Calculated properties

compound  symmetry  method  volume [Å3/atom]  experiment
MgCO3  Pnma, no. 62  r²SCAN  9.6  MgCO3 (R-3c): volume = 9.32 Å³/atom (diffraction)